Within r2SCAN, NbPd6Al [P4/mmm] is found to have a Nb–Pd nearest-neighbor distance of 2.76 angstrom, a Pd–Al nearest-neighbor distance of 2.76 angstrom and a Pd–Pd nearest-neighbor distance of 2.76 angstrom.
Within r2SCAN, MgRh4Zn2Ga [P4/mmm] is found to have a position of the highest-frequency peak in the gallium NQR spectrum of 0.769 MHz.
Within r2SCAN+U, InCrSbO6 [P42nm] (temp. 300 K) is found to have a phonon thermal conductivity (κ_ph) of 13 W/mK, an isotopically pure lattice thermal conductivity of 13 W/mK, a lattice thermal conductivity at a crystallite size of 100 nm of 8.0 W/mK, a thermal diffusivity α (lattice only) of 4.8 mm²/s, an isochoric volumetric heat capacity of 2.73 MJ/(m³ K) and a heat-capacity-weighted anharmonic phonon linewidth as a percentage of frequency of 1.5.
Within r2SCAN, YAgOTe [P4/nmm] (temp. 300 K) is found to have a κ_L,a of 2.2 W/mK, a lattice thermal conductivity κ_l in the b direction of 2.2 W/mK and a c-axis phonon thermal conductivity k_ph of 0.63 W/mK.
SrPd4CuSb2 [R-3m] was studied in r2SCAN, where its density of states at the Fermi level with spin-orbit coupling equals 0.54 per eV per atom.
Within rVV10, PbVO3Cl [Pnma] is found to have a unit cell dimension a of 10.154 angstrom, a b lattice parameter of 5.325 angstrom and a unit-cell edge length c of 7.201 angstrom. In experiments on PbVO3Cl (Pnma), a = 10.03, b = 5.273, c = 7.173 Å (295 K, powder X-ray diffraction, on the paper's own axes).
Li2Cu2IrO6 [C2/m] was studied in r2SCAN+U, where its E above hull equals 45 meV atom⁻¹, its calculated density equals 6.27 g cm⁻³ and its formation energy E_f calculated with spin–orbit coupling (SOC) equals -1.210 eV/atom.
BaSrBi4 [Pm] was studied in r2SCAN+rVV10, where its DOS(E_F) equals 0.17 per eV per atom.
Within r2SCAN+rVV10, the 121Sb Mössbauer spectrum of KUAu2Sb2 [P-3m1] is found to have a Sb IS vs. InSb of 0.95 mm/s, a Sb quadrupole interaction eQV_zz of 9.22 mm/s, an electric field gradient (EFG) V_zz at antimony nuclei of -21.0 ×10²¹ V/m² and an EFG asymmetry (Sb) of 0.00.
Within r2SCAN, Y2ScZn3 [P4/mmm] is found to have an unscreened free-electron (Drude) plasma energy of 4.03 eV, a smallest principal Drude plasma energy ħω_p of 3.47 eV, an energy of the lowest-lying plasmon of 12.91 eV, an α_s (opaque sample) of 48 %, a T_lum (film thickness 10 nm) of 26 % and a spectral width of the hyperbolic regime of 0.00 eV.
AgMgRhF6 [P-31c] was studied in r2SCAN with spin–orbit coupling, where its valence-band spin splitting equals 0.00 meV, its valence-band spin-splitting coefficient α equals 0.00 eV Å, its CB spin splitting equals 0.00 meV and its coefficient α of the linear-in-k spin splitting in the conduction band equals 0.00 eV Å.
Within r2SCAN+rVV10 with HSE06 band edges, zinc oxide (10-10) with a sodium antimonide (10-10) overlayer is found to have a valence band offset ΔE_v (positive if lower in the substrate) of 2.19 eV and a conduction band offset ΔE_c (positive if lower in the substrate) of 0.551 eV.